DFT results

r²SCAN gives melt-quenched amorphous SiO2–Ta2O5 (89.5 mol% SiO2, 10.5 mol% Ta2O5) (remark: a learned potential made the glass) a per-atom formation energy of -2.915 eV atom⁻¹. G0W0+BSE predicts that TiSiO4 (I-4) (-1.5% biaxial strain in the (001) plane) has a binding energy of the lowest zero-momentum exciton of 2.292 eV, an excitation energy of the lowest-lying bright excitonic state of 5.918 eV and a n(589 nm) with excitonic effects of 1.603. r²SCAN predicts that ScPd2Sn (P63/mmc) has a volume of 18.5 A^3/atom. As measured, ScPd2Sn (Fm-3m) has a volume of 17.19 Å³/atom (diffraction). AM05 gives GaMgPt2 (No. 123) a volume of 15.1 A^3/atom. r²SCAN gives Ga2Rh2Sr (No. 70) an a of 5.790 Å, a b-axis length of 10.51 Å, a c-axis length of 13.40 Å, a crystal density of 7.053 g cm⁻³, a mean nearest-neighbor separation of 2.588 Å and a minimum interatomic distance of 2.412 Å. In the lab, Ga2Rh2Sr (Fddd) shows a = 5.732, b = 10.513, c = 13.437 Å (X-ray diffraction, on the paper's own axes). r2SCAN+rVV10 gives TiC(100) on top of ZnSe(110) (remark: this method failed a lab check: work of separation) a separation work of 0.466 J/m². HSE06 predicts that RuLaCa2O6 (No. 4) (temperature: 300) has a relative contribution of four-phonon processes to the scattering of heat-carrying modes at 300 K, from the Boltzmann transport equation with HSE06 of 15.2 % and a Λ50 at 300 K (phonon BTE, HSE06) of 27.6 nm. r²SCAN predicts that Sn2Rh (No. 225) has a min. optical phonon freq. at Γ (imag. as negative) of 140.8 cm-1.